## Zr4NiZn (space group I422)
DFT-r2SCAN results
quadrupole coupling size (Ni): 1.30 MHz
highest NQR line (Ni): 0.651 MHz
field gradient Vzz (Zn): 2.41 ×10²¹ V/m²
field gradient's asymmetry (Zn): 0.00
quadrupole coupling size (Zn): 7.11 MHz
highest NQR line (Zn): 2.13 MHz

## ZrNi6Al (space group P4/mmm), at 8 gigapascals
DFT-PBEsol results
lowest optical phonon at the zone centre (negative if imaginary): 153.1 cm⁻¹

## Ni2GeSe (space group Pmma), (112) facet
r2SCAN+rVV10 results
surface energy: 1.04 J/m²

## MoSi2-type OsAl2
DFT-PBEsol results
lowest optical phonon at the zone centre (negative if imaginary): 252.8 cm⁻¹
mean lattice thermal conductivity at 300 K: 21.12 W/(m K)
lattice thermal conductivity across the c axis at 300 K: 21.11 W/(m K)
lattice thermal conductivity along the c axis at 300 K: 21.14 W/(m K)
mean lattice thermal conductivity at 300 K with a single isotope of each element: 21.46 W/(m K)

## H as an interstitial at the interface of Si0.5Ge0.5 on Si(110), 0.6×10¹⁴ per cm²
DFT-r2SCAN results
remark: the alloy is an ordered stand-in
segregation energy (from the interior of Si): 0.00 eV
segregation energy (from the interior of Si0.5Ge0.5): -0.01 eV

## barium zirconium selenide (space group Cmmm), in the unit cell of BaZrS3
MACE-MPA-0 (machine-learned potential) results
lowest optical phonon at the zone centre (negative if imaginary): 14.61 cm⁻¹

## Bi2Ge2Te5 (space group R3m)
r2SCAN+rVV10 results
rms displacement at 298 K (Bi, c): 0.135 Å
rms displacement at 298 K (Bi, perpendicular to c): 0.106 Å
rms displacement at 298 K (Ge, c): 0.125 Å
rms displacement at 298 K (Ge, perpendicular to c): 0.122 Å
rms displacement at 298 K (Te, c): 0.122 Å
rms displacement at 298 K (Te, perpendicular to c): 0.105 Å

## CaScZn4 (space group Pmmm)
DFT-r2SCAN results
volume: 18.8 Å³ per atom

## CdGaBO4 (space group I-4)
DFT-HSE06 results
computed band gap: 4.28 eV

## Rb2CAs2 (space group C2/m)
DFT-PBEsol results
static permittivity: 7.6

## Ca8N4Se (space group F-43m)
DFT-r2SCAN results
bulk over shear modulus: 4.17
longitudinal sound speed: 5.25 km/s
transverse sound speed: 2.24 km/s
mean sound speed: 2.53 km/s
Debye temperature: 265 K
minimum lattice thermal conductivity: 0.67 W/(m K)

## Ta2VO6 (space group C2/m), absolute temperature 300 K
r2SCAN+U results
lattice thermal conductivity within one 100 nm grain (a): 3.1 W/(m K)
lattice thermal conductivity within one 100 nm grain (b): 5.4 W/(m K)
lattice thermal conductivity within one 100 nm grain (c): 2.5 W/(m K)

## Ca2AlBiO6 (space group R3)
MACE-MPA-0 (machine-learned potential) results
lowest optical phonon at the zone centre (negative if imaginary): 163.1 cm⁻¹

## Sr2AgO2Cl (space group R-3m)
an estimate of Ce³⁺'s light (PBEsol ΔSCF and a learned potential's force constants, scaled to measurement) results
estimated energy of Ce³⁺'s 5d-4f emission: 2.30 eV

## Nb2Au2Al (space group Cmmm)
DFT-r2SCAN results
density: 11.8 g/cm³

## Na5Ni2(CO3)2(PO4)2 (space group Pm)
r2SCAN+U results
distance to the next valence band of its spin: 0.13 eV

## TaRhAu2 (space group P4/mmm)
DFT-PBEsol results
bulk modulus: 231 GPa

## Ca8In2Sn (space group C2/m)
DFT-r2SCAN results
plasma frequency: 1.88 eV
rms Fermi velocity: 3.40 ×10⁵ m/s
resistivity times mean free path: 50.7 ×10⁻¹⁶ Ω m²
lowest plasma frequency: 1.65 eV
highest plasma frequency: 2.13 eV
resistivity times mean free path along best axis: 39.4 ×10⁻¹⁶ Ω m²

## SrNa6F8 (space group R-3)
HSE06+BSE results
binding energy of the lowest direct exciton: 1.586 eV
energy of the lowest bright exciton: 6.116 eV
refractive index at 589 nm with excitons: 1.432

## Cs3BiO3 (space group P213)
r2SCAN+rVV10 results
bulk modulus: 21 GPa

## Ga4SnSb2Te (space group I-42m), arsenic dopant on a tellurium site (AsTe), substitution level 1/4
r2SCAN+D3(BJ)+SOC results
remark: doubtful: it includes the strain energy of another functional's geometry
substitution energy: 0.22 eV

## La2Zn2O5 (space group Pnma)
DFT-r2SCAN results
elastic constant (C11): 153 GPa
elastic constant (C12): 94.2 GPa
elastic constant (C13): 95.5 GPa
elastic constant (C22): 193 GPa
elastic constant (C23): 110 GPa
elastic constant (C33): 180 GPa

## AlN/Al0.4375Ga0.5625N on AlN(0001)
HSE06 + spin-orbit coupling results
electron barrier from the first layer into the second: -0.895 eV
computed first layer's gap: 5.636 eV
computed second layer's gap: 4.265 eV

## C20H24N2O10 (space group P-1)
r2SCAN+rVV10 results
elastic constant (C24): 2.0 GPa
elastic constant (C25): -0.2 GPa
elastic constant (C26): 11.4 GPa
elastic constant (C34): 9.1 GPa
elastic constant (C35): 4.6 GPa
elastic constant (C36): 9.6 GPa